With GGA-PBEsol, we obtain for ordered ScAl0.5In2.5 [No. 139] a linear CTE α_avg (300 K) of 18.25 ×10⁻⁶ K⁻¹, a mode-averaged Grüneisen parameter at T = 300 K of 1.994, an isobaric heat capacity at 300 K of 100.56 J/(mol K) and an entropy at 298.15 K of 157.16 J/(mol K).
Calculations on tetragonal strontium molybdate (SrMoO4) with GGA-PBEsol yield a linear CTE α_avg (300 K) of 12.53 ×10⁻⁶ K⁻¹, a mode-averaged Grüneisen parameter at T = 300 K of 1.216, an isobaric heat capacity at 300 K of 116.70 J/(mol K) and an entropy at 298.15 K of 135.90 J/(mol K). Experiment gives SrMoO4 (I41/a) a linear thermal expansion coefficient of 11.5 10⁻⁶/K (powder, 298 to 1273 K, high-temperature X-ray diffraction), a Grüneisen parameter of 1.034 (Hill average from single-crystal elastic constants, ultrasonic pulse), a heat capacity of 116.2 J/(mol K) (300 K) and a standard entropy of 128.9 J/(mol K) (tetragonal, 298 K).
With PET-OMAD-S (machine-learned potential), we obtain for Ga4AsN3 [No. 215] a linear CTE α_avg (300 K) of 4.090 ×10⁻⁶ K⁻¹, a mode-averaged Grüneisen parameter at T = 300 K of 0.675, an isobaric heat capacity at 300 K of 161.68 J/(mol K) and an entropy at 298.15 K of 173.84 J/(mol K).
With PET-OMAD-S (machine-learned potential), we obtain for B2 MgSc [Pm-3m] a linear CTE α_avg (300 K) of 16.02 ×10⁻⁶ K⁻¹, a mode-averaged Grüneisen parameter at T = 300 K of 1.315, an isobaric heat capacity at 300 K of 47.68 J/(mol K) and an entropy at 298.15 K of 64.22 J/(mol K).
Calculations on gallium antimonide-I (GaSb) (at 4 GPa) with PET-OMAD-S (machine-learned potential) yield a linear CTE α_avg (300 K) of 2.200 ×10⁻⁶ K⁻¹, a mode-averaged Grüneisen parameter at T = 300 K of 0.300, an isobaric heat capacity at 300 K of 47.26 J/(mol K) and an entropy at 298.15 K of 77.12 J/(mol K). When GaSb (F-43m) at ambient pressure is measured, the Grüneisen parameter is 0.75 (high-temperature value, thermal expansion), the heat capacity is 48.5 J/(mol K) (298.15 K) and the standard entropy is 76.1 J/(mol K) (298 K). When GaSb (zincblende, F-43m) at ambient pressure is measured, the linear thermal expansion coefficient is 6.9 10⁻⁶/K (300 K).
With GGA-PBEsol, we obtain for ordered Al0.5Ga0.5Sb [No. 115] a linear CTE α_avg (300 K) of 5.202 ×10⁻⁶ K⁻¹, a mode-averaged Grüneisen parameter at T = 300 K of 0.620, an isobaric heat capacity at 300 K of 46.70 J/(mol K) and an entropy at 298.15 K of 72.00 J/(mol K).
Calculations on rock-salt lithium hydride (LiH) with DFT-LDA (remark: doubtful) yield a linear CTE α_avg (300 K) of 25.41 ×10⁻⁶ K⁻¹, a mode-averaged Grüneisen parameter at T = 300 K of 1.073, an isobaric heat capacity at 300 K of 26.64 J/(mol K) and an entropy at 298.15 K of 17.248 J/(mol K). Experiment gives it a linear thermal expansion coefficient of 35.2 10⁻⁶/K (298 K), a heat capacity of 27.9 J/(mol K) (298.15 K) and a standard entropy of 20 J/(mol K) (298.15 K).
Calculations on zinc-blende gallium phosphide (GaP) with GGA-PBEsol yield a linear CTE α_avg (300 K) of 4.903 ×10⁻⁶ K⁻¹, a mode-averaged Grüneisen parameter at T = 300 K of 0.694, an isobaric heat capacity at 300 K of 43.76 J/(mol K) and an entropy at 298.15 K of 52.38 J/(mol K). Experiment gives it a linear thermal expansion coefficient of 5.3 10⁻⁶/K (cubic), a Grüneisen parameter of 0.76 (high-temperature value, thermal expansion), a heat capacity of 43.8 J/(mol K) (298 K) and a standard entropy of 52.3 J/(mol K) (cubic, 298 K).
With PET-OMAD-S (machine-learned potential), we obtain for NiRu2Ga3 [No. 164] a linear CTE α_avg (300 K) of 10.99 ×10⁻⁶ K⁻¹, a mode-averaged Grüneisen parameter at T = 300 K of 2.144, an isobaric heat capacity at 300 K of 143.16 J/(mol K) and an entropy at 298.15 K of 185.40 J/(mol K).
Calculations on rock-salt cadmium oxide (CdO) with GGA-PBEsol yield a linear CTE α_avg (300 K) of 12.53 ×10⁻⁶ K⁻¹, a mode-averaged Grüneisen parameter at T = 300 K of 1.931, an isobaric heat capacity at 300 K of 45.70 J/(mol K) and an entropy at 298.15 K of 57.30 J/(mol K). Experiment gives CdO (Fm-3m) a linear thermal expansion coefficient of 14 10⁻⁶/K (NaCl type, 300 to 770 K, dilatometer), a heat capacity of 43.4 J/(mol K) (298.15 K, evaluated compilation) and a standard entropy of 54.8 J/(mol K) (monteponite, 298.15 K).
With GGA-PBEsol, we obtain for BaAlGeH [No. 156] a linear CTE α_avg (300 K) of 12.56 ×10⁻⁶ K⁻¹, a mode-averaged Grüneisen parameter at T = 300 K of 1.182, an isobaric heat capacity at 300 K of 76.56 J/(mol K) and an entropy at 298.15 K of 108.48 J/(mol K).
With PET-OMAD-S (machine-learned potential), we obtain for YP (yttrium phosphide) [No. 225] a linear CTE α_avg (300 K) of 10.52 ×10⁻⁶ K⁻¹, a mode-averaged Grüneisen parameter at T = 300 K of 1.689, an isobaric heat capacity at 300 K of 46.42 J/(mol K) and an entropy at 298.15 K of 56.38 J/(mol K).
With GGA-PBEsol, we obtain for ordered ZnSe0.5S0.5 [No. 115] a linear CTE α_avg (300 K) of 6.849 ×10⁻⁶ K⁻¹, a mode-averaged Grüneisen parameter at T = 300 K of 0.798, an isobaric heat capacity at 300 K of 46.44 J/(mol K) and an entropy at 298.15 K of 65.56 J/(mol K).
With PET-OMAD-S (machine-learned potential), we obtain for B1 magnesium sulfide (MgS) a linear CTE α_avg (300 K) of 19.58 ×10⁻⁶ K⁻¹, a mode-averaged Grüneisen parameter at T = 300 K of 1.958, an isobaric heat capacity at 300 K of 46.68 J/(mol K) and an entropy at 298.15 K of 51.00 J/(mol K). Experiment gives MgS (Fm-3m) a linear thermal expansion coefficient of 14.6 10⁻⁶/K (cubic), a heat capacity of 45.6 J/(mol K) (298 K) and a standard entropy of 50 J/(mol K) (298 K).
With GGA-PBE, we obtain for rock-salt strontium selenide (SrSe) [No. 225] a linear CTE α_avg (300 K) of 15.67 ×10⁻⁶ K⁻¹, a mode-averaged Grüneisen parameter at T = 300 K of 1.499, an isobaric heat capacity at 300 K of 49.64 J/(mol K) and an entropy at 298.15 K of 83.44 J/(mol K).
Calculations on L12 AlCu3 [No. 221] with PET-OMAD-S (machine-learned potential) yield a linear CTE α_avg (300 K) of 21.87 ×10⁻⁶ K⁻¹, a mode-averaged Grüneisen parameter at T = 300 K of 2.771, an isobaric heat capacity at 300 K of 98.16 J/(mol K) and an entropy at 298.15 K of 124.68 J/(mol K). As measured, AlCu3 (phase not stated) has a heat capacity of 96.4 J/(mol K) (298 K).